SnGeSi [P3m1], -1% biaxial strain in the (0001) plane / r2SCAN / density of states within about 0.2 eV of the Fermi energy: 0.018 states/eV per atom / total energy per atom referenced to zero strain: 2.426 meV/atom / mean in-plane stress σ∥ (positive = tensile): -1.554 GPa
Ba3MgNb2O9 [P-3m1] / r2SCAN / static dielectric constant κ: 39; vs observed: static permittivity 33 (hexagonal perovskite, ceramic, at 1 kHz)
PbIn3Ru2 [Pmma] / LDA / calculated VBM–CBM gap: 0.0 eV
C3S2Cl4 [P2_1/c] / r²SCAN+rVV10 / calculated VBM–CBM gap: 1.9 eV
Sr2Si5N8 [Pmn2_1], hole transport / HSE06 + SOC / thermoelectric power (TEP) at 900 K with doping of 1e+18 per cubic centimetre: 757 μV K⁻¹ / thermoelectric power (TEP) at 900 K with doping of 1e+19 per cubic centimetre: 559 μV K⁻¹ / thermoelectric power (TEP) at 900 K with doping of 1e+20 per cubic centimetre: 361 μV K⁻¹ / thermoelectric power (TEP) at 900 K with doping of 1e+21 per cubic centimetre: 172 μV K⁻¹
SiO2 [C222_1], Al atom occupying a Si lattice site (Al_Si) / r²SCAN with HSE06 band edges (remark: further charges may be stable) / E_ZPL (electron capture, initial charge 0): 4.75 eV / relaxation energy for electron capture in charge state 0: 1.45 eV / mean energy of the phonons coupled to electron capture by a center of charge 0: 88 meV / lower limit of the Huang-Rhys parameter for electron capture at q = 0: 16.5 / classical electron capture barrier ΔEb (initial charge 0): 1.87 eV / photoluminescence peak energy for radiative recombination of a conduction-band electron with the defect in charge state 0: 3.30 eV
MgGa2GeO6 [C2/c] / r2SCAN / Fröhlich α (electrons): 1.93 / polaron binding energy for electrons: 122 meV / polaron-renormalized electron effective mass: 0.51 m0 / averaged LO-phonon energy ELO: 61 meV
Ca2YPaN4 [P2/m] / r2SCAN / n(Y 4d) per atom summed over filled states: 1.5 / barycentre of the filled part of the Y 4d band referenced to the valence band edge Ev: -1.83 eV / n(Pa 6d) per atom summed over filled states: 2.0 / barycentre of the filled part of the Pa 6d band referenced to the valence band edge Ev: -2.33 eV / n(Pa 5f) per atom summed over filled states: 1.6 / barycentre of the filled part of the Pa 5f band referenced to the valence band edge Ev: -1.20 eV
CdK2O2 [Pbcn], Li atom occupying a Cd lattice site (Li_Cd), in the growth that favours it most / r²SCAN with HSE06 band edges / formation energy at the VBM for charge state -1: 2.26 eV
CaHBr2 [C2/m] / r²SCAN+rVV10 / me*: 1.10 m0
Pt3Ni12Fe [P4/mmm] / r2SCAN / iron site moment: 3.16 μ_B
Al5La3O12 [Ia-3d] / r²SCAN + SOC / spin splitting of the valence band: 0.00 meV / VB spin-splitting coefficient α: 0.00 eV Å / conduction-band spin splitting Δc: 0.00 meV / k-linear conduction-band spin-splitting coefficient: 0.00 eV Å
Cr2AuSe4 [Fd-3m] / PBEsol / total magnetic moment per atom: 0.8 μ_B/atom
KNaV4O9·2H2O [C2/c] / HSE06 / largest unsigned sphere-projected magnetic moment among vanadium sites: 0.70 μ_B
non-crystalline Si0.83Ca0.17O1.83 / r2SCAN (remark: a learned potential made the glass) / static dielectric constant ε0: 5.347
TaZr3C2 [Pm] / PBEsol / density of states within about 0.4 eV of the Fermi energy: 0.754 states/eV per atom
Mn5CuO12 [C2/m] / r²SCAN+U+rVV10 / energy above the ground-state hull: 150 meV/atom / mass per unit volume: 4.71 g/cm3
CuMg4La [P-62m] / r2SCAN / real part of the relative permittivity at 633 nm: -12 / ε2 at 633 nm: 17
WMn3O6 [R-3], -1.5% uniaxial strain along [11-20] / PBEsol+DMFT (remark: not the ground state) / largest screened d-shell local moment in the paramagnetic phase: 4.826 μ_B / maximum instantaneous local moment of a d shell: 4.843 μ_B
BaNi2(PO4)2 [R-3], neutral O vacancy, site 6c at 0 0 0.36, O-rich / r²SCAN+U / net magnetic moment change Δμ: 0.0 μ_B
GaMoZr [Imma] / r2SCAN / bare Drude plasma energy: 4.27 eV / minimum principal-axis bare plasma energy ħω_p,min: 4.04 eV / energy of the lowest-lying plasmon: 18.81 eV / −ε1/ε2 at 633 nm: 0.10 / solar absorptance at zero transmittance: 40 % / T_vis of a 10 nm film: 19 %
TcCl4 [Pbca] / r²SCAN+rVV10 / C44: 6.0 GPa / C55: 14.5 GPa / C66: 9.3 GPa
AlGa2Cu8 [C2/m] / r2SCAN (remark: without LO-TO splitting) / highest phonon wavenumber at q = 0 (without LO–TO splitting): 304 cm^-1
β-MoSi2 [P6_222], Al atom occupying a Si lattice site (Al_Si) / HSE06 / acceptor level (0/−) above Ev: 0.00 eV / acceptor level (0/−) below Ec: 0.54 eV
C10H18CdO9 [C2/c] / r²SCAN+rVV10 / C46: -0.5 GPa
ReLiO4 [I4_1cd] / r2SCAN / mean atomic volume: 15 Å3/atom; vs observed: ReLiO4 (P-1): volume 14.47 Å³/atom (diffraction)
Ba6AsP2S [P2_1/c] / r²SCAN+rVV10 / EFG tensor eigenvalue Vzz for S: 2.10 ×10²¹ V/m² / asymmetry parameter η of the S EFG tensor: 0.57 / modulus of the sulfur nuclear quadrupole coupling e²Qq/h: 3.52 MHz / highest ν_NQR(S): 1.85 MHz
Sb4Te3 [R-3m] / MS-PBEl / calculated energy gap between occupied and unoccupied states: 0.000 eV
C11H9N3O [P-1] / HSE06 / calculated VBM–CBM gap: 3.5 eV
4H-SiC covered by amorphous MgTiO3 / dielectric-dependent PBE0 (remark: a learned potential made the glass) / calculated forbidden gap width of the dielectric: 5.24 eV
MgHf4SnC2 [P-6m2] / r2SCAN / EFG tensor eigenvalue Vzz for Mg: -2.55 ×10²¹ V/m² / asymmetry parameter η of the Mg EFG tensor: 0.00 / modulus of the magnesium nuclear quadrupole coupling e²Qq/h: 12.3 MHz / highest ν_NQR(Mg): 3.68 MHz / EFG tensor eigenvalue Vzz for Sn: -30.0 ×10²¹ V/m² / asymmetry parameter η of the Sn EFG tensor: 0.00
Sn2TeSe [R3m], (0001) surface, ending in Sn over Se and, on the other side, ending in Te over Sn / r²SCAN+rVV10 / mean surface energy γ: 0.32 J/m^2 / mean direction-averaged surface stress (tensile positive): 1.0 N/m